First-principles data

crystal & symmetry & theory & result & observed \\
\hline
Mg$_{6}$SiO$_{8}$ & Fm$\bar{3}$m & harmonic phonons in HSE06 (as a correction to r2SCAN's) & vibrational contribution to the entropy at T = 298 K at the HSE06 level 186 J/(mol K); heat capacity at 298 K in the harmonic approximation (HSE06) 260 J/(mol K); ω$_{upper}$/ω$_{lower}$ of the lowest phonon gap (HSE06, 1 if none) 1; HSE06 hybrid-functional frequency of the top Gamma-point mode excluding the LO shift 670 cm-1; largest imaginary phonon frequency (HSE06, given as negative, 0 if none) 0 cm-1; wavenumber of the lowest-lying q = 0 optical phonon at the HSE06 level (negative for an unstable mode) 217 cm-1 & - \\
Cu2ZnSiSe2S2 & C2 & harmonic phonons in HSE06 (as a correction to r2SCAN's) & vibrational contribution to the entropy at T = 298 K at the HSE06 level 252.8 J/(mol K); heat capacity at 298 K in the harmonic approximation (HSE06) 180.0 J/(mol K); ω$_{upper}$/ω$_{lower}$ of the lowest phonon gap (HSE06, 1 if none) 1.03; HSE06 hybrid-functional frequency of the top Gamma-point mode excluding the LO shift 497 cm-1; largest imaginary phonon frequency (HSE06, given as negative, 0 if none) 0 cm-1; wavenumber of the lowest-lying q = 0 optical phonon at the HSE06 level (negative for an unstable mode) 72 cm-1 & - \\
monoclinic FeAsO$_{4}$ & - & harmonic phonons in HSE06 (as a correction to r2SCAN's, with PBEsol+U's Born charges) & vibrational contribution to the entropy at T = 298 K at the HSE06 level 109.8 J/(mol K); heat capacity at 298 K in the harmonic approximation (HSE06) 106.8 J/(mol K); ω$_{upper}$/ω$_{lower}$ of the lowest phonon gap (HSE06, 1 if none) 1.29; HSE06 hybrid-functional frequency of the top Gamma-point mode excluding the LO shift 982 cm-1; largest imaginary phonon frequency (HSE06, given as negative, 0 if none) 0 cm-1; wavenumber of the lowest-lying q = 0 optical phonon at the HSE06 level (negative for an unstable mode) 87 cm-1 & FeAsO4 (phase not stated): standard entropy 161.54 J/(mol K) (298 K), heat capacity 117.05 J/(mol K) (298 K) \\
antifluorite Rb2O & Fm-3m & harmonic phonons in HSE06 (as a correction to r2SCAN's) & vibrational contribution to the entropy at T = 298 K at the HSE06 level 130.8 J/(mol K); heat capacity at 298 K in the harmonic approximation (HSE06) 72.3 J/(mol K); ω$_{upper}$/ω$_{lower}$ of the lowest phonon gap (HSE06, 1 if none) 1; HSE06 hybrid-functional frequency of the top Gamma-point mode excluding the LO shift 166 cm-1; largest imaginary phonon frequency (HSE06, given as negative, 0 if none) 0 cm-1; wavenumber of the lowest-lying q = 0 optical phonon at the HSE06 level (negative for an unstable mode) 105 cm-1 & heat capacity 74 J/(mol K) (298.15 K) \\
Föppl-structure Li$_{2}$O$_{2}$ & - & harmonic phonons in HSE06 (as a correction to r2SCAN's) & vibrational contribution to the entropy at T = 298 K at the HSE06 level 60.8 J/(mol K); heat capacity at 298 K in the harmonic approximation (HSE06) 73.2 J/(mol K); ω$_{upper}$/ω$_{lower}$ of the lowest phonon gap (HSE06, 1 if none) 1.27; HSE06 hybrid-functional frequency of the top Gamma-point mode excluding the LO shift 908 cm-1; largest imaginary phonon frequency (HSE06, given as negative, 0 if none) 0 cm-1; wavenumber of the lowest-lying q = 0 optical phonon at the HSE06 level (negative for an unstable mode) 128 cm-1 & standard entropy 13.5 cal/(mol K) (hexagonal), heat capacity 70.67 J/(mol K) (298 K), highest zone-centre phonon 790 cm⁻¹ (powder, Raman) \\
W$_{2}$FeLi$_{2}$O$_{8}$ & P$\bar{1}$ & harmonic phonons in HSE06 (with PBEsol+U's Born charges) & vibrational contribution to the entropy at T = 298 K at the HSE06 level 239 J/(mol K); heat capacity at 298 K in the harmonic approximation (HSE06) 239 J/(mol K); ω$_{upper}$/ω$_{lower}$ of the lowest phonon gap (HSE06, 1 if none) 1.04; HSE06 hybrid-functional frequency of the top Gamma-point mode excluding the LO shift 933 cm-1; largest imaginary phonon frequency (HSE06, given as negative, 0 if none) 0 cm-1; wavenumber of the lowest-lying q = 0 optical phonon at the HSE06 level (negative for an unstable mode) 108 cm-1 & - \\
Li$_{2}$S$_{2}$ & P4$_{2}$/mnm & harmonic phonons in HSE06 (as a correction to r2SCAN's) & vibrational contribution to the entropy at T = 298 K at the HSE06 level 94.8 J/(mol K); heat capacity at 298 K in the harmonic approximation (HSE06) 84.4 J/(mol K); ω$_{upper}$/ω$_{lower}$ of the lowest phonon gap (HSE06, 1 if none) 1.26; HSE06 hybrid-functional frequency of the top Gamma-point mode excluding the LO shift 522 cm-1; largest imaginary phonon frequency (HSE06, given as negative, 0 if none) 0 cm-1; wavenumber of the lowest-lying q = 0 optical phonon at the HSE06 level (negative for an unstable mode) 132 cm-1 & - \\
V$_{2}$CuO$_{6}$ & P$\bar{1}$ & harmonic phonons in HSE06 (with PBEsol+U's Born charges) & vibrational contribution to the entropy at T = 298 K at the HSE06 level 168.3 J/(mol K); heat capacity at 298 K in the harmonic approximation (HSE06) 160.2 J/(mol K); ω$_{upper}$/ω$_{lower}$ of the lowest phonon gap (HSE06, 1 if none) 1.03; HSE06 hybrid-functional frequency of the top Gamma-point mode excluding the LO shift 1041 cm-1; largest imaginary phonon frequency (HSE06, given as negative, 0 if none) 0 cm-1; wavenumber of the lowest-lying q = 0 optical phonon at the HSE06 level (negative for an unstable mode) 95 cm-1 & heat capacity 175.1 J/(mol K) (powder, 320 K, DSC) \\
V$_{2}$AgO$_{6}$ & P$\bar{1}$ & harmonic phonons in HSE06 (with PBEsol+U's Born charges) & vibrational contribution to the entropy at T = 298 K at the HSE06 level 180.9 J/(mol K); heat capacity at 298 K in the harmonic approximation (HSE06) 163.8 J/(mol K); ω$_{upper}$/ω$_{lower}$ of the lowest phonon gap (HSE06, 1 if none) 1.07; HSE06 hybrid-functional frequency of the top Gamma-point mode excluding the LO shift 1012 cm-1; largest imaginary phonon frequency (HSE06, given as negative, 0 if none) 0 cm-1; wavenumber of the lowest-lying q = 0 optical phonon at the HSE06 level (negative for an unstable mode) 93 cm-1 & - \\
RuGaO$_{4}$ & P2$_{1}$/c & harmonic phonons in HSE06 (as a correction to r2SCAN's, with PBEsol+U's Born charges) & vibrational contribution to the entropy at T = 298 K at the HSE06 level 96.6 J/(mol K); heat capacity at 298 K in the harmonic approximation (HSE06) 108.6 J/(mol K); ω$_{upper}$/ω$_{lower}$ of the lowest phonon gap (HSE06, 1 if none) 1; HSE06 hybrid-functional frequency of the top Gamma-point mode excluding the LO shift 821 cm-1; largest imaginary phonon frequency (HSE06, given as negative, 0 if none) 0 cm-1; wavenumber of the lowest-lying q = 0 optical phonon at the HSE06 level (negative for an unstable mode) 127 cm-1 & - \\
ErLiS$_{2}$ & R$\bar{3}$m & harmonic phonons in HSE06 (as a correction to r2SCAN's) & vibrational contribution to the entropy at T = 298 K at the HSE06 level 122.8 J/(mol K); heat capacity at 298 K in the harmonic approximation (HSE06) 92.4 J/(mol K); ω$_{upper}$/ω$_{lower}$ of the lowest phonon gap (HSE06, 1 if none) 1; HSE06 hybrid-functional frequency of the top Gamma-point mode excluding the LO shift 292 cm-1; largest imaginary phonon frequency (HSE06, given as negative, 0 if none) 0 cm-1; wavenumber of the lowest-lying q = 0 optical phonon at the HSE06 level (negative for an unstable mode) 139 cm-1 & - \\
Zn$_{2}$GeO$_{4}$ & R$\bar{3}$ & harmonic phonons in HSE06 (as a correction to r2SCAN's) & vibrational contribution to the entropy at T = 298 K at the HSE06 level 144.2 J/(mol K); heat capacity at 298 K in the harmonic approximation (HSE06) 130.9 J/(mol K); ω$_{upper}$/ω$_{lower}$ of the lowest phonon gap (HSE06, 1 if none) 1.26; HSE06 hybrid-functional frequency of the top Gamma-point mode excluding the LO shift 808 cm-1; largest imaginary phonon frequency (HSE06, given as negative, 0 if none) 0 cm-1; wavenumber of the lowest-lying q = 0 optical phonon at the HSE06 level (negative for an unstable mode) 68 cm-1 & standard entropy 145.1 J/(mol K) (298.15 K, third-law entropy from heat capacity measured from 0.5 to 400 K), heat capacity 131.9 J/(mol K) (298.15 K, calorimetry), highest zone-centre phonon 802 cm⁻¹ (micro-Raman) \\
PtCa$_{3}$P$_{2}$ & Pnma & HSE06, harmonic & vibrational contribution to the entropy at T = 298 K at the HSE06 level 198.0 J/(mol K); ω$_{upper}$/ω$_{lower}$ of the lowest phonon gap (HSE06, 1 if none) 1; HSE06 hybrid-functional frequency of the top Gamma-point mode excluding the LO shift 294 cm-1; largest imaginary phonon frequency (HSE06, given as negative, 0 if none) 0 cm-1; wavenumber of the lowest-lying q = 0 optical phonon at the HSE06 level (negative for an unstable mode) 52 cm-1; ⟨ω$_{ph}$⟩ (HSE06) 173 cm-1 & - \\
α-FeNaO$_{2}$ & - & harmonic phonons in HSE06 (as a correction to r2SCAN's, with PBEsol+U's Born charges) & vibrational contribution to the entropy at T = 298 K at the HSE06 level 75.2 J/(mol K); heat capacity at 298 K in the harmonic approximation (HSE06) 80.4 J/(mol K); ω$_{upper}$/ω$_{lower}$ of the lowest phonon gap (HSE06, 1 if none) 1; HSE06 hybrid-functional frequency of the top Gamma-point mode excluding the LO shift 561 cm-1; largest imaginary phonon frequency (HSE06, given as negative, 0 if none) 0 cm-1; wavenumber of the lowest-lying q = 0 optical phonon at the HSE06 level (negative for an unstable mode) 167 cm-1 & standard entropy 88 J/(mol K) (trigonal, 298 K); FeNaO2 (phase not stated): heat capacity 84.52 J/(mol K) (298.15 K, 98.6% pure) \\
Sn$_{2}$Zn$_{2}$As$_{3}$N & C2 & harmonic phonons in HSE06 (as a correction to r2SCAN's) & vibrational contribution to the entropy at T = 298 K at the HSE06 level 258.4 J/(mol K); heat capacity at 298 K in the harmonic approximation (HSE06) 180.8 J/(mol K); ω$_{upper}$/ω$_{lower}$ of the lowest phonon gap (HSE06, 1 if none) 1.76; HSE06 hybrid-functional frequency of the top Gamma-point mode excluding the LO shift 533 cm-1; largest imaginary phonon frequency (HSE06, given as negative, 0 if none) 0 cm-1; wavenumber of the lowest-lying q = 0 optical phonon at the HSE06 level (negative for an unstable mode) 74 cm-1 & - \\
Ga$_{2}$HgO$_{4}$ & Fd$\bar{3}$m & harmonic phonons in HSE06 (as a correction to r2SCAN's) & vibrational contribution to the entropy at T = 298 K at the HSE06 level 150.5 J/(mol K); heat capacity at 298 K in the harmonic approximation (HSE06) 137.2 J/(mol K); ω$_{upper}$/ω$_{lower}$ of the lowest phonon gap (HSE06, 1 if none) 1.1; HSE06 hybrid-functional frequency of the top Gamma-point mode excluding the LO shift 719 cm-1; largest imaginary phonon frequency (HSE06, given as negative, 0 if none) 0 cm-1; wavenumber of the lowest-lying q = 0 optical phonon at the HSE06 level (negative for an unstable mode) 89 cm-1 & - \\